Computed values

crystal  symmetry  system  theory  remark  result  observed
film of La2O2Te (103) on TlCl (110)  -  -  r²SCAN+rVV10 with HSE06 band edges  -  hole barrier from the film into the substrate 1.67 eV; electron barrier from the substrate into the film 2.02 eV  -
tetragonal BaPtGe3  #107  -  PBEsol+SOC  -  phonon energy ħω below which 50% of the resistivity ρ(77 K) arises 12 meV  -
NiIr2Ge3  R-3c  -  r2SCAN  -  electric field gradient V_zz at Ni -5.21 ×10²¹ V/m²; asymmetry parameter of the electric field gradient at Ni 0.00; magnitude of the Ni quadrupole coupling constant 20.4 MHz; Ni NQR frequency ν_NQR (highest line) 10.2 MHz; electric field gradient V_zz at Ge 8.00 ×10²¹ V/m²; asymmetry parameter of the electric field gradient at Ge 0.50  -
tetragonal CsO2  -  (001) in-plane biaxial strain of +2.4%, no out-of-plane cell relaxation  optB88-vdW  -  ⟨v_F⟩ 0.918 10⁵ m/s; elastic strain energy 4.586 meV per atom; average in-plane stress (σ_xx + σ_yy)/2 (tensile > 0) 1.430 GPa  -
monoclinic ordered Sc0.25In0.25Al0.5N  #10  at p = 6 GPa  PBEsol  -  lowest ω_opt(Γ) (< 0 if imaginary) 162.3 cm⁻¹; directionally averaged lattice thermal conductivity κ_L at 300 K 18.13 W m⁻¹ K⁻¹; isotopically pure lattice thermal conductivity κ_pure at 300 K, averaged over x, y and z 18.15 W m⁻¹ K⁻¹  -
AuSn  Fddd  -  MS1  -  volume per atom 21.8 A^3/atom  AuSn (P63/mmc): volume = 22.35 Å³/atom (diffraction)
monoclinic Sr3Ga2P4  #15  electron transport  HSE06+SOC  -  largest ratio of power factor to scattering time at 300 K 17 ×10¹⁰ W/(m K² s); largest ratio of power factor to scattering time at 600 K 33 ×10¹⁰ W/(m K² s); largest ratio of power factor to scattering time at 900 K 44 ×10¹⁰ W/(m K² s)  -
CdI2-type VCl2  #164  (0001) face, top layer Cl, then V, from the bulk band edges  r²SCAN+U+rVV10  -  surface EA 2.76 eV  -
Nb3I6F  Cmce  (111) surface  r²SCAN+rVV10  -  E_surf 0.19 J m⁻²  -
MgMn2GaO6  P1  -  r²SCAN+U  -  Mg a-axis RMS displacement at 298 K 0.068 Å; rms vibrational amplitude of Mg in the b direction at 298 K 0.067 Å; Mg c-axis RMS displacement at 298 K 0.070 Å; Mn a-axis RMS displacement at 298 K 0.055 Å; rms vibrational amplitude of Mn in the b direction at 298 K 0.056 Å; Mn c-axis RMS displacement at 298 K 0.057 Å  -
monoclinic LiSbS  #11  -  LDA  doubtful: it includes the strain energy of another functional's geometry  formation energy -0.78 eV atom⁻¹  -
triclinic In3WO6  #2  -  r²SCAN+U  -  site magnetic moment (max.) 1.53 Bohr magnetons; energy advantage of parallel spin alignment over the best alternative arrangement -112 meV per magnetic atom  -
monoclinic CoPdSb4  #10  -  r2SCAN  -  L* (CIELAB colour) 81; a* coordinate in CIELAB color space 3; CIE b* 0.00; chroma (C*_ab) 3  -
tetragonal LaCuTa2O7Cl  #123  -  HSE06  -  largest sphere-integrated Cu moment magnitude 0.72 Bohr magnetons  LaCuTa2O7Cl (phase not stated): ordered moment = 0.69 μB (for Cu, neutron diffraction)
triclinic AgInAsO5  #2  -  r²SCAN+rVV10  -  ρ 6.02 g/cm3; formation energy with respect to competing phases 216 meV per atom; E_coh per atom 3.97 eV atom⁻¹  -
Ta4NiGe  I422  -  r2SCAN  -  absorptive part ε_2 of the interband dielectric function averaged from 800 to 2500 nm 46  -
tetragonal ZrNi2Sb2  #139  -  r2SCAN  -  ρ 8.247 g/cm3; nearest-neighbor distance averaged over all atoms 2.614 Å; cell parameter a 3.838 Å; lattice constant c 12.36 Å; ⟨d_NN⟩ (Sb site, 5-fold coordination) 2.594 Å  -
tetragonal Pd7SnSb2As2  #139  -  r2SCAN  -  formation energy -0.39 eV atom⁻¹  -
elpasolite Rb2KScF6  Fm-3m  -  r²SCAN shifted to the HSE06 gap  -  photon energy at which the direct absorption coefficient reaches 10 μm⁻¹ 9.44 eV; direct absorption coefficient at 589 nm 0.00 per μm; ideal solar cell efficiency for a 0.5 μm thick absorber with direct absorption only 0.0 %  -
HfTiO4  I41/a  F on O's site  r²SCAN with HSE06 band edges  further charges may be stable  unpaired electron count at charge +1 0.00; unpaired electron count at charge 0 1  -
orthorhombic GaAl2  #62  -  r2SCAN  -  average volume of gallium atoms by Bader partitioning 19.5 Å³; average volume of aluminum atoms by Bader partitioning 14.6 Å³  -
triclinic SrMo(PO4)2  #2  -  r²SCAN+U  -  formation energy -2.57 eV atom⁻¹  -
Ba2Pr2Bi3  R-3m  -  r²SCAN+rVV10  -  volume per atom 43.1 A^3/atom  -
Cu2ZnSiSe4  I-4  -  r2SCAN  -  modulus of rigidity 32 GPa; elastic modulus (E) 83 GPa  -